DFT results

When Cs2SrEuSb2 (space group P-4m2) is calculated with r2SCAN+rVV10 shifted to the HSE06 gap, the refractive index at 589 nm (across c) is 2.69 and the refractive index at 589 nm (along c) is 2.65.

When monoclinic Ac1 Na2 Pu1 Te4 (space group P2/m) is calculated with r2SCAN+rVV10 shifted to the HSE06 gap, the refractive index at 589 nm (nearly perpendicular to the bc plane) is 2.56, the refractive index at 589 nm (at 6° from c) is 2.81 and the refractive index at 589 nm (along b) is 2.82.

When orthorhombic Cs1 In1 O2 (space group Pna2_1) is calculated with r2SCAN shifted to the HSE06 gap, the refractive index at 589 nm (along a) is 1.86, the refractive index at 589 nm (along b) is 1.90 and the refractive index at 589 nm (along c) is 1.88.

We ran r2SCAN+rVV10 shifted to the HSE06 gap on monoclinic Ge1 N1 O2 (space group P2/m) and found that its refractive index at 589 nm (along b) is 1.67, its refractive index at 589 nm (at 20° from a) is 1.68 and its refractive index at 589 nm (at 29° from c) is 1.77.

When C24H30Fe4O14 (space group P-1) is calculated with r2SCAN+rVV10 shifted to the HSE06 gap, the refractive index at 589 nm (at 43° from a) is 1.18, the refractive index at 589 nm (at 37° from c) is 1.75 and the refractive index at 589 nm (at 56° from b) is 1.77.

When Rh(NH3)3Cl3 (space group P21/m) is calculated with r2SCAN+rVV10 shifted to the HSE06 gap, the refractive index at 589 nm (at 24° from a) is 1.82, the refractive index at 589 nm (at 29° from c) is 1.84 and the refractive index at 589 nm (along b) is 1.86. Measurements on Rh(NH3)3Cl3 (phase not stated) find a refractive index of 1.766 (least principal value).

We ran r2SCAN+rVV10 shifted to the HSE06 gap on Ba2MnZrTe5 (space group Cmc21) and found that its refractive index at 589 nm (along a) is 3.38, its refractive index at 589 nm (along b) is 3.91 and its refractive index at 589 nm (along c) is 3.56.

We ran r2SCAN shifted to the HSE06 gap on triclinic Am1 N2 O2 Si2 (space group P1) and found that its refractive index at 589 nm (perpendicular to the ac plane) is 2.10, its refractive index at 589 nm (along a) is 2.34 and its refractive index at 589 nm (perpendicular to the ab plane) is 2.97.

We ran r2SCAN+rVV10 shifted to the HSE06 gap on trigonal Cl6 Mg1 Sb1 Tl1 (space group P312) and found that its refractive index at 589 nm (across c) is 2.05 and its refractive index at 589 nm (along c) is 2.03.

We ran r2SCAN shifted to the HSE06 gap on rhombohedral Ir1 Mg1 O6 Y2 (space group R3) and found that its refractive index at 589 nm (across c) is 2.00 and its refractive index at 589 nm (along c) is 1.80.

When monoclinic Ge1 Li1 Te3 V1 (space group P2_1/m) is calculated with r2SCAN+rVV10 shifted to the HSE06 gap, the refractive index at 589 nm (along b) is 4.11, the refractive index at 589 nm (at 18° from c) is 3.95 and the refractive index at 589 nm (at 28° from a) is 4.05.

When monoclinic Ba1 O8 P2 W1 (space group C2/m) is calculated with r2SCAN+U shifted to the HSE06 gap, the refractive index at 589 nm (at 7° from b) is 1.80, the refractive index at 589 nm (at 25° from c) is 1.81 and the refractive index at 589 nm (at 29° from a) is 1.87.

When C20H15NO3 (space group P-1) is calculated with r2SCAN+rVV10 shifted to the HSE06 gap, the refractive index at 589 nm (nearly perpendicular to the bc plane) is 1.73, the refractive index at 589 nm (at 25° from c) is 2.11 and the refractive index at 589 nm (at 41° from b) is 2.27.

We ran r2SCAN shifted to the HSE06 gap on trigonal As2 Li3 Lu1 (space group P-3m1) and found that its refractive index at 589 nm (across c) is 4.11 and its refractive index at 589 nm (along c) is 4.34.

We ran r2SCAN shifted to the HSE06 gap on rhombohedral gadolinium scandium oxide (space group R-3) and found that its refractive index at 589 nm (across c) is 2.05 and its refractive index at 589 nm (along c) is 1.99. In the lab, GdScO3 (Pnma) shows a refractive index of 2.17 (film, ellipsometry at 400 nm).

When LiTiSi2O6 (space group C2/c) is calculated with r2SCAN+U shifted to the HSE06 gap, the refractive index at 589 nm (at 48° from a) is 1.74, the refractive index at 589 nm (along b) is 1.76 and the refractive index at 589 nm (at 28° from c) is 1.77.

When orthorhombic Cu1 S3 Sc1 Sn1 (space group Cmc2_1) is calculated with r2SCAN shifted to the HSE06 gap, the refractive index at 589 nm (along a) is 3.48, the refractive index at 589 nm (along b) is 3.46 and the refractive index at 589 nm (along c) is 3.52.

We ran r2SCAN shifted to the HSE06 gap on trigonal N3 Pr2 Sm1 (space group P-3m1) and found that its refractive index at 589 nm (across c) is 2.68 and its refractive index at 589 nm (along c) is 2.67.

When hexagonal Ba1 Nb10 O19 Si1 (space group P6_3) is calculated with r2SCAN shifted to the HSE06 gap, the refractive index at 589 nm (across c) is 3.42 and the refractive index at 589 nm (along c) is 3.08.

We ran r2SCAN+U+rVV10 shifted to the HSE06 gap on triclinic Br6 In1 Pb1 Ti1 (space group P1) and found that its refractive index at 589 nm (at 11° from a) is 2.25, its refractive index at 589 nm (nearly perpendicular to the ac plane) is 2.37 and its refractive index at 589 nm (at 12° from c) is 2.45.

When orthorhombic silver hexathiohypodiphosphate (space group P2_12_12_1) is calculated with r2SCAN shifted to the HSE06 gap, the refractive index at 589 nm (along a) is 2.77, the refractive index at 589 nm (along b) is 2.81 and the refractive index at 589 nm (along c) is 2.65.

When rhombohedral Br6 Li2 Mn1 Pb1 (space group R3) is calculated with r2SCAN+U+rVV10 shifted to the HSE06 gap, the refractive index at 589 nm (across c) is 2.11 and the refractive index at 589 nm (along c) is 2.09.

When rhombohedral As1 Ba1 Br1 Sr1 (space group R3m) is calculated with r2SCAN+rVV10 shifted to the HSE06 gap, the refractive index at 589 nm (across c) is 2.86 and the refractive index at 589 nm (along c) is 2.69.

We ran r2SCAN shifted to the HSE06 gap on CsFeHfS3 (space group P-1) and found that its refractive index at 589 nm (at 27° from b) is 2.40, its refractive index at 589 nm (at 59° from c) is 2.89 and its refractive index at 589 nm (at 29° from a) is 3.28.

When monoclinic Mg2 Mn1 S6 Sc2 (space group C2/m) is calculated with r2SCAN shifted to the HSE06 gap, the refractive index at 589 nm (nearly perpendicular to the ab plane) is 2.50, the refractive index at 589 nm (at 3° from a) is 2.59 and the refractive index at 589 nm (along b) is 2.64.

We ran r2SCAN+U shifted to the HSE06 gap on rhombohedral B2 Mo1 O6 Sr1 (space group R-3) and found that its refractive index at 589 nm (across c) is 2.25 and its refractive index at 589 nm (along c) is 2.04.

We ran r2SCAN shifted to the HSE06 gap on Ba9Nb2(N3)N9 (space group P-1) and found that its refractive index at 589 nm (at 33° from b) is 2.56, its refractive index at 589 nm (at 19° from a) is 2.67 and its refractive index at 589 nm (at 18° from c) is 2.78.

We ran r2SCAN+U shifted to the HSE06 gap on monoclinic Ni1 O7 P2 (space group P2_1) and found that its refractive index at 589 nm (at 53° from c) is 2.50, its refractive index at 589 nm (along b) is 3.27 and its refractive index at 589 nm (at 37° from a) is 3.62.

When monoclinic Se3 V2 (space group C2/m) is calculated with r2SCAN+rVV10 shifted to the HSE06 gap, the refractive index at 589 nm (at 18° from c) is 3.26, the refractive index at 589 nm (at 50° from a) is 3.59 and the refractive index at 589 nm (at 42° from b) is 3.61.

When orthorhombic Ge2 O5 Sr1 (space group Cmce) is calculated with r2SCAN shifted to the HSE06 gap, the refractive index at 589 nm (along a) is 1.89, the refractive index at 589 nm (along b) is 1.89 and the refractive index at 589 nm (along c) is 1.87.

We ran r2SCAN shifted to the HSE06 gap on KCuFeSe2 (space group I-4m2) and found that its refractive index at 589 nm (across c) is 2.63 and its refractive index at 589 nm (along c) is 2.45.

We ran r2SCAN+rVV10 shifted to the HSE06 gap on orthorhombic C3H10CdCl3N (space group Pnma) and found that its refractive index at 589 nm (along a) is 1.69, its refractive index at 589 nm (along b) is 1.70 and its refractive index at 589 nm (along c) is 1.68.